| Element | Electron affinity (kJ/mol) |
|---|---|
| Ce | 58 |
| Nd | 9.4 |
| Zr | 42 |
| Ta | 32 |
| Rn | unbound |
| N | unbound |
| Sn | 107 |
| Lu | 23 |
| O | 141 |
| Y | 30 |